Simulation summary

compound & space group & system & functional & remark & result & experiment \\
\hline
Ge$_3$Sb$_4$O$_{12}$ & I$\bar{4}$3d, cubic & - & r²SCAN & - & root-mean-square displacement of Ge along one axis at 0 K 0.037 Å; root-mean-square displacement of Sb along one axis at 0 K 0.035 Å; root-mean-square displacement of O along one axis at 0 K 0.063 Å & - \\
WNi$_2$Si$_3$ & Pmc2$_1$, orthorhombic & - & r²SCAN & metallic, and in good metals electrons carry most of the heat & K/G 1.71; compressional wave velocity 6.53 km/s; transverse elastic wave velocity v$_t$ 3.74 km/s; average acoustic velocity 4.15 km/s; Debye temp. 529 K; glass limit of κ$_{lat}$ 1.4 W/m·K & - \\
MgTi2O2(PO4)2 & P21/c & (001) surface, ending in Ti over 2 O & r²SCAN & - & specific surface energy 1.28 J/m^2 & - \\
Ti$_4$O$_5$ & I4/m, tetragonal & +2% uniaxial strain along [001] & PET-OMAD-S (machine-learned potential) & - & volume 9.9 Å³/atom & - \\
SrS$_3$ & Aea2, orthorhombic & mobile holes (h⁺) & r²SCAN + spin-orbit coupling & - & thermopower at 300 K for a doping level of 1e+18 cm⁻³ 454 μV K⁻¹; thermopower at 300 K for a doping level of 1e+19 cm⁻³ 260 μV K⁻¹; thermopower at 300 K for a doping level of 1e+20 cm⁻³ 98 μV K⁻¹; thermopower at 300 K for a doping level of 1e+21 cm⁻³ 25 μV K⁻¹ & - \\
LiYP$_4$O$_{12}$ & C2/c, monoclinic & - & r²SCAN & - & density-of-states mass of conduction electrons 0.54 m0; conduction band effective density of states N$_c$ at 300 K 1e+19 cm^-3; energy distance from the lowest conduction band to the next 0.35 eV; effective mass of a hole (m*$_h$) 22 m0; hole DOS mass m$_{dh}$ 16 m0; valence-band effective DOS at 300 K 1.5e+21 cm^-3 & - \\
LiTeO$_3$F & C2/m, monoclinic & - & SevenNet-l3i5+D3(BJ) (machine-learned potential) & doubtful: it relaxed to a cell whose proportions differ from the given one's by over 8% & volume 14.2 Å³/atom & - \\
DyMoC$_2$ & Pnma, orthorhombic & - & r²SCAN & metallic, and in good metals electrons carry most of the heat & K/G 1.85; compressional wave velocity 6.32 km/s; transverse elastic wave velocity v$_t$ 3.54 km/s; average acoustic velocity 3.94 km/s; Debye temp. 500 K; glass limit of κ$_{lat}$ 1.4 W/m·K & - \\
LaNiHf$_2$N$_4$ & Cmcm, orthorhombic & - & r²SCAN & - & electronic density of states at the Fermi level N(E$_F$) 0.23 per eV per atom & - \\
Bi1 I6 In1 Rb2 & R3 & under 2 GPa & HSE & without LO-TO splitting & top zone-centre optical mode 126 cm^-1 & - \\
NaAc$_4$Co$_3$O$_{12}$ & Im$\bar{3}$, cubic & - & r²SCAN+U & - & imaginary dielectric function ε$_2$ (interband only) at 3 eV 3.1; imaginary dielectric function ε$_2$ (interband only) at 5 eV 1.7 & - \\
NiRuS4 & P21/c & (010) surface & r²SCAN & on (010), C next to Ru, H to S & r2SCAN CH$_4$(g) dissociative chemisorption barrier 1.94 eV; ΔE‡_diss(CH$_4$*, r²SCAN) 2.11 eV; r2SCAN TS energy for CH$_4$ dissociation relative to the gas-phase molecule and clean surface 1.94 eV & - \\
K$_2$Cr$_3$Cl$_2$F$_6$ & P2$_1$/c, monoclinic & - & r²SCAN+U & - & bulk modulus 40 GPa & - \\
LiCrS$_2$ & P$\bar{3}$m1, trigonal & - & r²SCAN shifted to the HSE06 gap & - & refractive index perpendicular to the c axis at 589 nm 3.07; refractive index n in the crystallographic c direction at λ = 589 nm 2.77 & - \\
C$_{14}$H$_{20}$CuF$_{12}$N$_2$O$_2$ & P2/c, monoclinic & - & HSE06+D3 & - & volume 9.6 Å³/atom & volume = 10.31 Å³/atom (295 K, diffraction) \\
RbPaS$_3$ & Pm$\bar{3}$m, cubic & W at the Pa position, in the growth that favours it most & r²SCAN+rVV10 with HSE06 band edges & - & formation energy (charge +1, Fermi level at VBM) 1.96 eV; formation energy (charge 0, Fermi level at VBM) 2.73 eV; formation energy (charge -1, Fermi level at VBM) 3.63 eV; formation energy (charge -2, Fermi level at VBM) 4.75 eV & - \\